First-principles data

Task: estimate the LDA result for C10H8BI2N2 [P-1].
Answer: mean atomic volume 12 Å³/atom

Q: What does r2SCAN give for tetragonal Ti<sub>2</sub>Pd<sub>3</sub>Zn [P4mm, tetragonal]?
A: The mean atomic volume is 15 Å³/atom.

Task: estimate the r2SCAN+U result for monoclinic Ba<sub>6</sub>Y<sub>2</sub>Fe<sub>4</sub>O<sub>15</sub> [P2/c, monoclinic].
Answer: mean atomic volume 16 Å³/atom

Q: What does r2SCAN give for orthorhombic Ti<sub>4</sub>W<sub>2</sub>Ge<sub>5</sub> [Ibam, orthorhombic]?
A: The mean atomic volume is 16 Å³/atom.

Q: What does r2SCAN+rVV10 give for monoclinic thallium thorium bromide Tl2ThBr6 [C2/c]?
A: The mean atomic volume is 32 Å³/atom.

Q: What does r2SCAN+rVV10 give for orthorhombic Rb<sub>2</sub>PdCl<sub>3</sub>F [Amm2, orthorhombic]?
A: The mean atomic volume is 27 Å³/atom.

Task: estimate the r2SCAN result for NaMgIrH6 [F-43m].
Answer: mean atomic volume 9 Å³/atom

Q: What does r2SCAN give for hexagonal BaS (barium sulfide) [P6<sub>3</sub>/mmc, hexagonal]?
A: The mean atomic volume is 33 Å³/atom.
As measured, BaS (Fm-3m) has a volume of 32.58 Å³/atom (diffraction).

Q: What does PET-OMAD-S (machine-learned potential) give for Ag$_2$BeGeTe$_3$Se [No. 1]?
A: The mean atomic volume is 26 Å³/atom.

Task: estimate the r2SCAN result for orthorhombic Hf<sub>3</sub>W [Immm, orthorhombic].
Answer: mean atomic volume 20 Å³/atom

Task: estimate the r2SCAN result for tetragonal Th<sub>2</sub>Co<sub>2</sub>In [P4/mbm, tetragonal].
Answer: mean atomic volume 21 Å³/atom

Q: What does SevenNet-0 (machine-learned potential) give for YSO [Cm] (Cm order with 82% unlike pairs)?
A: The mean atomic volume is 19 Å³/atom.

Q: What does r2SCAN give for tetragonal Sc<sub>2</sub>Pd<sub>2</sub>Ag [P4/mbm, tetragonal]?
A: The mean atomic volume is 18 Å³/atom.

Q: What does WC give for hexagonal ordered Mg<sub>0.75</sub>Zn<sub>0.25</sub>O [P-6m2, hexagonal] (P = 1.5 GPa)?
A: The mean atomic volume is 11 Å³/atom.

Q: What does SevenNet-0 (machine-learned potential) give for orthorhombic InGa<sub>3</sub>PAs<sub>3</sub> [Amm2, orthorhombic]?
A: The mean atomic volume is 24 Å³/atom.

Q: What does HSEsol give for rhombohedral TlTmTe<sub>2</sub> [R-3m, rhombohedral]?
A: The mean atomic volume is 33 Å³/atom.